Compound & Space group & Method & Optical dielectric constant ε∞ calculated with HSE06 & measured \\
\hline
PbSe & No. 63 & HSE06, on the structure from r²SCAN+rVV10 & 14.60 & PbSe (Fm-3m): electronic permittivity 23 \\
Zr10Ir9AuGe2Sb8 & Cm & HSE06, on the structure from r²SCAN+rVV10 & 14.15 & - \\